ZnGa2Se2S2 in C2
functional: r²SCAN
strongest infrared line: 318 cm-1
strongest infrared line's intensity: 366 km/mol
total infrared intensity: 1819 km/mol
highest polar longitudinal frequency: 367 cm-1

BaSrCu2Se2F2 in P4mm
functional: r²SCAN
remark: without LO-TO splitting
top optical phonon: 284 cm-1

HgCdS2 in Pna21
functional: r2SCAN+rVV10 and r2SCAN
largest shear thickness coupling k2: 7.8 %
largest clamped film e31f: 0.68 C/m²
largest harvesting figure: 3.7 GPa

In4P2AsSb in Amm2
functional: GGA-PBEsol
bulk modulus: 56 GPa

Co2ScSnO6 in R3
functional: r2SCAN+U
magnetisation: 0.33 T

rhombohedral LaAlO3(11-20)/Si(110) heterointerface, fit 2
functional: r2SCAN+rVV10 with HSE06 band edges
valence offset (film less substrate): -4.40 eV
conduction offset (film less substrate): -0.270 eV
lab value: the interface of LaAlO3 with Si: conduction band offset = 2.4 eV (LaAlO3's edge is the higher); the interface of Si with LaAlO3: valence band offset = 3.2 eV (in size, film, XPS)

InGa7As8 in F-43m, holes in the valence band
functional: HSE06 with spin–orbit coupling
Seebeck coefficient at 900 K (doping 1e+18 per cm³): 615 μV/K
Seebeck coefficient at 900 K (doping 1e+19 per cm³): 423 μV/K
Seebeck coefficient at 900 K (doping 1e+20 per cm³): 238 μV/K
Seebeck coefficient at 900 K (doping 1e+21 per cm³): 99 μV/K

LaRu3Ni2 in P6/mmm
functional: GGA-PBEsol
volume: 15.6 Å³/atom

Pd2ZnAl6 in C2/m
functional: r²SCAN
energy of formation: -0.36 eV/atom

Hg4SSe3 in Pmmm
functional: SevenNet-0 (machine-learned potential)
lowest optical phonon at the zone centre (negative if imaginary): -123.0 cm⁻¹

Heusler NbCo2Al in Fm-3m, at p = 2 GPa
functional: GGA-PBEsol
density of states within about 0.2 eV of the Fermi level: 0.391 states/eV per atom
mean Fermi velocity: 2.943 10⁵ m/s
largest spin moment on one atom: 0.987 μB
lab value: NbCo2Al (Fm-3m) at ambient pressure: ordered moment = 0.67 μB (for Co)

Ba2GaBiSb in Pmmn
functional: r2SCAN+rVV10
states at the Fermi level: 0.43 per eV per atom

ZrSn2O6 in P42/mnm
functional: GGA-PBEsol
bulk modulus: 197 GPa

G-phase Sc6Ni16Ge7
functional: r²SCAN
remark: the magnetic order is undecided
largest atomic moment: 0.04 μB
magnetisation: 0.03 T
size of the spin polarisation at Fermi level: 1 %
lead of parallel spins over the best other order: 3 meV per magnetic atom

YAl2GaN4 in Pmm2
functional: GGA-PBEsol
bulk modulus: 164 GPa

Mg4ZnO5 in I4/m
functional: PET-MAD-S 1.6 (machine-learned potential)
lowest optical phonon at the zone centre (negative if imaginary): 195.9 cm⁻¹
mean lattice thermal conductivity at 300 K: 16.25 W/(m K)
lattice thermal conductivity across the c axis at 300 K: 15.29 W/(m K)
lattice thermal conductivity along the c axis at 300 K: 18.18 W/(m K)
mean lattice thermal conductivity at 300 K with a single isotope of each element: 16.77 W/(m K)